DFT results

Calculations on Al₄CuRhY₂ in Amm2, orthorhombic with r2SCAN yield an intensity reflection coefficient at 450 nm of 49 %, an intensity reflection coefficient at 550 nm of 54 %, an intensity reflection coefficient at 633 nm of 54 % and an intensity reflection coefficient at 650 nm of 55 %.
With HSE06, we obtain for AsO₄Sb in P2₁/m, monoclinic a calculated band gap energy Eg of the free-standing monolayer of 5.21 eV.
With r2SCAN, we obtain for PdZr₃ in Pm3̄n, cubic a CIELAB lightness L* of 86, an a* of -3, a yellowness (b*) of 6 and a CIELAB chroma C* of 6.
Calculations on KNaS₃Ti in Cmcm, orthorhombic with r2SCAN+rVV10 yield a volume per atom of 25.3 Å³/atom.
With r2SCAN, we obtain for ThNi2P2 in Pnma a real permittivity ε′ at 633 nm of 3.7 and an Im(ε) at 633 nm of 13.
Calculations on LuP₂Rb₃ in Ibam, orthorhombic with r2SCAN+rVV10 yield a formation energy relative to the convex hull of 9 meV/atom, a crystal binding energy relative to isolated atoms of 3.16 eV atom⁻¹ and a density ρ of 3.85 g/cm³.
With r2SCAN, we obtain for Ca₃In₇Ir₄ in C2/m, monoclinic an ε″ (interband, 0.5 eV) of 71, an ε″ (interband, 0.75 eV) of 59, an ε″ (interband, 1 eV) of 37, an ε″ (interband, 1.25 eV) of 29, an ε″ (interband, 1.5 eV) of 26 and an ε″ (interband, 2 eV) of 17.
With PET-OMat-S (machine-learned potential), we obtain for AlBi₂N₅Sc₂ in R3m, rhombohedral a lowest optical-branch frequency at the BZ center (negative for an imaginary mode) of 51.69 cm^-1.
Calculations on cadmium incorporated on the bismuth sublattice (CdBi) (5-fold site) in Ba₂Bi₃Pd₄Sr in C222, orthorhombic (1 in 9) with rev-vdW-DF2 yield a density of states N(E) averaged over approximately EF ± 0.4 eV of 0.465 states/eV per atom.
Calculations on Dy on Zn's site in MgZn2(AsO4)2 in P21/c (in the growth that favours it most) with r2SCAN with HSE06 band edges yield a formation energy at the VBM for charge state +1 of -1.29 eV and a formation energy at the VBM for charge state -1 of 7.45 eV.
Calculations on CeCo₂Cs₂O₆ in R3̄m, rhombohedral with r2SCAN+U yield a 3d orbital population per Co atom (occupied states) of 6.8, a Co 3d-band center vs. VBM (occupied states) of -4.37 eV, a 2p orbital population per O atom (occupied states) of 5.0 and an O 2p-band center vs. VBM (occupied states) of -1.98 eV.
With a Pourbaix diagram (r2SCAN, with tabulated energies of ions and oxides), we obtain for AlP in Pbca, orthorhombic (pH: 7) an energy above the Pourbaix hull at pH = 7 and E = 1.23 V of 7.88 eV atom⁻¹, a mole fraction of constituent elements other than O and H leached or evolved as gas at 1.23 V, pH 7 of 25 % and a volume of O-bearing solid corrosion products normalized to the volume of material consumed (pH 7, 1.23 V) of 1.4.
With r2SCAN+U+rVV10, we obtain for CaCl₆Fe₂ in C2/m, monoclinic an electron effective mass of 3.80 mₑ.
With r2SCAN, we obtain for SrRhZnSn2 in P4/nmm a CIELAB lightness L* of 81, an a* of -3, a yellowness (b*) of 12 and a CIELAB chroma C* of 13.
With r2SCAN+rVV10 shifted to the HSE06 gap, we obtain for C₁₄H₁₂CdN₈S₂ in C2/c, monoclinic a principal refractive index at 589 nm (axis inclined 28° to c) of 1.72, a RI at 589 nm (vibration direction 36° from a) of 1.85 and a nb(589 nm) of 1.94.
Calculations on A-site-ordered perovskite Cu₃Mn₄O₁₂Pr with r2SCAN+U yield an ε″ (interband, 0.5 eV) of 4.7, an ε″ (interband, 0.75 eV) of 2.0, an ε″ (interband, 1 eV) of 1.5, an ε″ (interband, 1.25 eV) of 1.4, an ε″ (interband, 1.5 eV) of 3.5 and an ε″ (interband, 2 eV) of 3.1.
Calculations on Al₂NiRu in P4/mmm, tetragonal with RPA@PBEsol (remark: doubtful: it includes the strain energy of another functional's geometry) yield an enthalpy of formation of -0.67 eV atom⁻¹.
With HSE06, we obtain for Ca6Br5Cl7 in Amm2 a calculated min. direct gap of 6.24 eV and a calculated SOC-corrected band gap of 6.21 eV.
With r2SCAN, we obtain for AlCu₂Zr₂ in Cmmm, orthorhombic a K0 of 120 GPa.
With PBE+U, we obtain for Cr₂O₃ in R3̄c, rhombohedral an elastic modulus C33 of 313 GPa, an elastic modulus C44 of 140 GPa and an elastic modulus C66 of 98.9 GPa. When Cr2O3 (R-3c) is measured, the C33 is 362 GPa (single crystal) and the C44 is 159 GPa (eskolaite, 298 K).
With r2SCAN with HSE06 band edges, we obtain for a film of largely disordered Y₃Ta on HfO₂, with 4.5 interfacial O atoms per nm² (remark: a learned potential made the glass; doubtful) a barrier height ΦBp of 4.557 eV.
Calculations on chromium incorporated on the lithium sublattice (CrLi) in Li₈O₆Pb in R3̄, rhombohedral with HSE06 yield a (+1/0) level relative to the valence band maximum of 3.08 eV, a (+1/0) level's depth below the conduction band minimum of 1.00 eV, a (0/-1) level relative to the valence band maximum of 3.13 eV, a (0/-1) level's depth below the conduction band minimum of 0.96 eV, a (-1/-3) level relative to the valence band maximum of 3.91 eV and a (-1/-3) level's depth below the conduction band minimum of 0.17 eV.
With r2SCAN, we obtain for BaBiO₃ in R3, rhombohedral a VB1–VB2 splitting of 0.93 eV.
With r2SCAN, we obtain for Al₂O₁₀Rb₂Si₃ in Fdd2, orthorhombic a largest longitudinal piezoelectric stress constant of 0.61 C m⁻², an effective d33 along the optimum direction of 7.0 pC/N, a hydrostatic piezoelectric strain coefficient (magnitude) of 7.8 pC/N, a max. longitudinal piezo voltage constant g of 102 mV m/N, a largest electromechanical coupling k_t² of 6.3 % and a maximum effective transverse piezoelectric stress constant of a clamped thin film of 0.32 C m⁻².
Calculations on CuAgIn4 in I4/mcm with r2SCAN yield a shear modulus G of 23.0 GPa, a modulus of elasticity in tension of 62.0 GPa, a Poisson's ratio σ of 0.35, a density ρ of 8.24 g/cm³, a B of 67.0 GPa and an elastic anisotropy index Aᵁ of 0.11.
With r2SCAN+rVV10, we obtain for BrScSe in Pmmn, orthorhombic a me* along a of 1.0 mₑ, an electron effective mass along [010] of 1.3 mₑ and a c-axis electron effective mass of 2.2 mₑ.
With r2SCAN+rVV10, we obtain for meyerhofferite (CaB₃O₃(OH)₅·H₂O) a band-gap shift per unit pressure of 123 meV/GPa, a calculated bandgap volume deformation potential αV of -4.73 eV, a calculated rate of change of the minimum vertical gap with the natural logarithm of volume of -4.84 eV and a B of 38.6 GPa.
With r2SCAN, we obtain for CuNi₁₂VZn₂(221) in P4/mmm, tetragonal (remark: on (221), next to Ni and V) a dissociation barrier of adsorbed N₂ (r2SCAN) of 0.94 eV, a N₂ dissociation barrier starting from the gas-phase molecule at the r2SCAN level of 0.29 eV, a final-state energy for N₂ dissociation onto adjacent sites (r2SCAN) of -1.55 eV and a TS energy for N₂ bond scission calculated with the r2SCAN meta-GGA of 0.29 eV.
Calculations on Co₃Mn in P6̄m2, hexagonal with r2SCAN yield a plasma energy ħω_p of 5.86 eV, an rms electron group velocity at EF of 4.35 ×10⁵ m/s, a resistivity–mean free path product (ρλ) of 9.17 ×10⁻¹⁶ Ω m², a ħω_p,min of 5.58 eV, a largest intraband plasma frequency of 6.00 eV and a resistivity scaling figure of merit ρλ for the best axis of 7.90 ×10⁻¹⁶ Ω m².
Calculations on MgS₃Se₃Zn₅ in P3m1, trigonal with HLE17 yield a hole effective mass (harmonic mean over directions) of 0.540 mₑ.
Calculations on Ca₂PdPtSn₄ in Amm2, orthorhombic with r2SCAN yield an interband ε2 averaged over 800–2500 nm of 22.
With r2SCAN, we obtain for GaNiPu in P6̄2m, hexagonal a 4s orbital population per Ga atom (occupied states) of 1.0, a centroid of the occupied Ga 4s PDOS (EF = 0) of -6.59 eV, a 4p orbital population per Ga atom (occupied states) of 2.0 and a centroid of the occupied Ga 4p PDOS (EF = 0) of -2.77 eV.